{"formula": "monoclinic Al2ZrO5", "sg": "C2/c", "xc": "r2SCAN meta-GGA", "bulk modulus K [GPa]": 212}
{"formula": "trigonal YCu3S3", "sg": "P-31m", "case": "at 300 K", "xc": "r2SCAN meta-GGA", "cubic anharmonicity of the forces at classical thermal amplitudes as a percentage of the harmonic term": 23, "4ph percentage of the scattering rate of heat-carrying modes": 28, "coherence contribution to lattice thermal conductivity in percent": 16}
{"formula": "tetragonal Sr2Au7Sn", "sg": "P-4m2", "xc": "r2SCAN meta-GGA", "ε″ (interband, 0.5 eV)": 107, "ε″ (interband, 0.75 eV)": 57, "ε″ (interband, 1 eV)": 36, "ε″ (interband, 1.25 eV)": 24, "ε″ (interband, 1.5 eV)": 17, "ε″ (interband, 2 eV)": 12}
{"formula": "orthorhombic Eu3TaAs3O", "sg": "Pnma", "xc": "r2SCAN+rVV10", "volume [Å3/atom]": 25.4, "measured": "volume = 26.89 Å³/atom (diffraction)"}
{"formula": "B8 BeS", "xc": "HSE06+D3(BJ)", "remark": "doubtful: it includes the strain energy of another functional's geometry", "heat of formation [eV/atom]": -0.77, "measured": "BeS (F-43m): formation enthalpy = -55.8 kcal/mol (298 K)"}
{"formula": "3R-MoSeS", "sg": "R3m", "xc": "r2SCAN with spin–orbit coupling", "remark": "The undoped crystal's own electrons and holes change the coefficient by 10 μV/K or more up to 10¹⁸ per cm³ at 900 K, and the second set's often at heavier doping and lower temperature too. Those values hang on the gap, and on giving electrons and holes the same relaxation time. r2SCAN usually makes a gap too narrow. HSE06 gives these bands a gap of 1.33 eV", "intrinsic Seebeck coefficient at 600 K with DOS scattering [μV K⁻¹]": 600, "intrinsic Seebeck coefficient at 900 K with DOS scattering [μV K⁻¹]": 448}
{"formula": "Ag2CdGeSe3Te", "sg": "Cm", "case": "+1% uniaxial strain along [100]", "xc": "r2SCAN meta-GGA", "volume [Å3/atom]": 27.8}
{"formula": "triclinic BaGa2SiSe6", "sg": "P1", "xc": "r2SCAN+rVV10", "shear modulus of elasticity [GPa]": 17.3, "E-modulus [GPa]": 44.6, "Poisson's coefficient ν": 0.29, "volumetric mass density [g cm⁻³]": 4.94, "bulk modulus B [GPa]": 34.2, "universal elastic anisotropy index": 2.1, "measured": "BaGa2SiSe6 (trigonal, R3): density = 4.984 g/cm³ (calculated from X-ray cell)"}
{"formula": "monoclinic HgNiGe2O6", "sg": "C2/c", "xc": "r2SCAN+U", "formation energy relative to the convex hull [meV per atom]": 30, "volumetric mass density [g cm⁻³]": 6.79, "formation enthalpy with spin-orbit coupling [eV/atom]": -1.480}
{"formula": "Ti5AlSb3", "sg": "Pnma", "xc": "r2SCAN meta-GGA", "heat of formation [eV/atom]": -0.53}
{"formula": "tetragonal SrZn3Al", "sg": "I4mm", "xc": "r2SCAN meta-GGA", "hyperbolic bandwidth [eV]": 0.00, "mean imaginary part of the interband dielectric function from 800 to 2500 nm": 30}
{"formula": "Tl2HfTe3O12", "sg": "R-3m", "xc": "r2SCAN meta-GGA", "per-atom electron population of the occupied Tl(6s) states": 1.9, "occupied Tl 6s band center relative to the valence band maximum [eV]": -2.45, "per-atom electron population of the occupied Tl(6p) states": 0.4, "occupied Tl 6p band center relative to the valence band maximum [eV]": -2.44, "per-atom electron population of the occupied Hf(5d) states": 1.7, "occupied Hf 5d band center relative to the valence band maximum [eV]": -3.16}
{"formula": "F-43m AlAs(110) on P-4m2 Ga2AsP(100) [zincblende (110)]", "xc": "r2SCAN+rVV10 with dielectric-dependent hybrid r2SCAN band edges", "remark": "not checked against measurements", "Ev(AlAs) - Ev(Ga2AsP) [eV]": -0.41, "Ec(AlAs) - Ec(Ga2AsP) [eV]": -0.01}
{"formula": "rhombohedral Na3VO3S", "sg": "R3c", "xc": "r2SCAN meta-GGA", "heat of formation [eV/atom]": -2.10}
{"formula": "BaSr2CaZn", "sg": "P4/mmm", "xc": "r2SCAN meta-GGA", "bulk modulus K [GPa]": 16}
{"formula": "rhombohedral RhTe6I3", "sg": "R-3c", "xc": "r2SCAN+rVV10", "formation energy relative to the convex hull [meV per atom]": 0.0, "cohesive energy of the solid [eV/atom]": 2.76, "volumetric mass density [g cm⁻³]": 6.04, "formation enthalpy with spin-orbit coupling [eV/atom]": -0.232}
{"formula": "orthorhombic RbPSe6", "sg": "Pca2_1", "xc": "optB88-vdW", "heat of formation [eV/atom]": -0.35}
{"formula": "monoclinic C5H5Cl2CuNO", "sg": "P2_1/c", "xc": "r2SCAN+rVV10", "shear modulus of elasticity [GPa]": 7.0, "E-modulus [GPa]": 18.1, "Poisson's coefficient ν": 0.28, "volumetric mass density [g cm⁻³]": 2.11, "bulk modulus B [GPa]": 12.6, "universal elastic anisotropy index": 3.5}
{"formula": "Cu8SeO3", "sg": "F-43m", "xc": "DFT (PBEsol)", "heat of formation [eV/atom]": -0.13}
{"formula": "monoclinic PbFeO4", "sg": "P2/c", "xc": "r2SCAN+U", "single-crystal elastic constant C11 [GPa]": 241, "single-crystal elastic constant C12 [GPa]": 113, "single-crystal elastic constant C13 [GPa]": 138, "single-crystal elastic constant C22 [GPa]": 212, "single-crystal elastic constant C23 [GPa]": 82.2, "single-crystal elastic constant C33 [GPa]": 242}
{"formula": "PdTe on BAs(001)", "xc": "r2SCAN with HSE06 band edges", "remark": "this method failed its lab check", "electron injection barrier [eV]": 1.53, "hole injection barrier [eV]": 0.23}
{"formula": "rhombohedral RbTmO2", "sg": "R-3m", "case": "Tm vacancy defect", "xc": "r2SCAN with HSE06 band edges", "ZPL position for electron capture by a center of charge -2 [eV]": 3.07, "Franck–Condon shift for electron capture at charge -2 [eV]": 1.03, "mean energy of the phonons coupled to electron capture by a center of charge -2 [meV]": 37, "HR factor S, lower limit (e⁻ capture, charge state -2)": 27.7, "classical barrier for nonradiative electron capture in the -2 charge state [eV]": 1.00, "emission maximum assuming radiative electron capture by a center of charge -2 [eV]": 2.04}
{"formula": "orthorhombic CeTc4P2 (010) surface", "sg": "Cmmm", "xc": "r2SCAN meta-GGA", "remark": "on (010), next to Ce and P", "H2 dissociation barrier relative to the adsorbed molecule at the r2SCAN level [eV]": 0.75, "DFT-r2SCAN reaction barrier for H2 dissociation starting from the free molecule and clean surface [eV]": 0.623, "DFT-r2SCAN energy of side-by-side H2 dissociation products [eV]": 0.64, "ETS(H2 dissociation, r²SCAN) [eV]": 0.62}
{"formula": "cubic K3MnH6", "sg": "Fm-3m", "xc": "r2SCAN meta-GGA", "formation energy relative to the convex hull [meV per atom]": 9, "cohesive energy of the solid [eV/atom]": 2.20, "volumetric mass density [g cm⁻³]": 2.04}